Computed values

When Mo2MgS4 (space group P-1) is calculated with HSE06, the volume is 17.1 Å³ per atom.
When Ni2Fe3 (space group P4/mmm) (+0.8% axial strain in the [100] direction) is calculated with MACE-MPA-0 (machine-learned potential), the volume is 11.6 Å³ per atom.
We ran PET-OMat-S (machine-learned potential) on Fe7Ti2 (space group Fmmm) and found that its volume is 12.4 Å³ per atom.
When SrH2 (Pnma) is measured, the volume is 14.93 Å³/atom (293 K, diffraction). We ran r²SCAN on SrH2 (space group P63/mmc) and found that its volume is 13.9 Å³ per atom.
We ran PBEsol on YHfZr2 (space group Cmmm) and found that its volume is 23.6 Å³ per atom.
We ran r²SCAN on Ga2CuHf (space group Cmcm) and found that its volume is 15.6 Å³ per atom.
When ReNa2F7 (space group C2/c) is calculated with r²SCAN, the volume is 13.0 Å³ per atom.
When CrFeCo2 (space group P4/mmm) is calculated with r²SCAN, the volume is 11.4 Å³ per atom.